PrFeO₃ perovskite was studied in r²SCAN+U, where its formation energy equals -2.78 eV/atom. Measurements on PrFeO3 (Pnma) find a formation enthalpy of -1365 kJ/mol (compiled experimental thermochemistry).
trigonal Ba₇SrPt₈Te₈O₄₈ [P312] was studied in r²SCANh, where its theoretical band gap equals 3.64 eV.